Calculated properties

PET-OMat-S (machine-learned potential) predicts that tetragonal Ti3Ag4 (I4/mmm) has a compression modulus of 109 GPa.
r2SCAN meta-GGA gives Sc3Ti3In2 (Pm) a DOS at the Fermi level of 0.48 per eV per atom.
HSE06 hybrid DFT gives KNa5P2 (Immm) a calculated minimum direct band gap of 0.49 eV.
r2SCAN meta-GGA predicts that dolomite (CaMgC2O6) (+0.5% uniaxial deformation along [0001]) has a minimum optical phonon frequency ω_min at the Γ point (imaginary modes negative) of 153.0 cm-1, a lattice thermal conductivity at 300 K, averaged over x, y and z of 7.597 W m⁻¹ K⁻¹, a κ_lat ⊥ c at 300 K of 8.052 W m⁻¹ K⁻¹, a c-axis lattice thermal conductivity at 300 K of 6.685 W m⁻¹ K⁻¹ and a lattice thermal conductivity (κ_xx + κ_yy + κ_zz)/3 at 300 K with one isotope per element of 7.648 W m⁻¹ K⁻¹. In experiments on CaMgC2O6 (R-3), the thermal conductivity is 5.1 W/(m K) (polycrystal, 308 K, measured on a machined disk). In experiments on unstrained CaMgC2O6 (dolomite, R-3), the thermal conductivity is 4.7 W/(m K) (single crystal, in the basal plane, 298 K) and the thermal conductivity is 4.3 W/(m K) (single crystal, along c, 298 K).
RPA@r²SCAN predicts that orthorhombic KPH2 (Imm2) has a formation energy per atom of -0.33 eV per atom.
RPBE predicts that the (0001) surface of Ni2Sn (P63/mmc) (slab: large) has a ΔE_H (RPBE) of -0.06 eV, a ΔE_S (RPBE) of -1.20 eV and a ΔE_H* − ΔE_S* (RPBE) of 1.14 eV.
r²SCAN+rVV10 predicts that orthorhombic Sr11InP9 (Iba2) has a band gap pressure coefficient of -28.6 meV/GPa, a calculated slope of E_g versus the natural logarithm of volume of 1.26 eV and a hydrostatic bulk modulus of 44.0 GPa.
r2SCAN meta-GGA predicts that hexagonal Ir2ZrSn (P6_3/mmc) has a reflectivity at 450 nm of 48 %, a reflectivity at 550 nm of 50 %, a reflectivity at 633 nm of 45 % and a reflectivity at 650 nm of 44 %.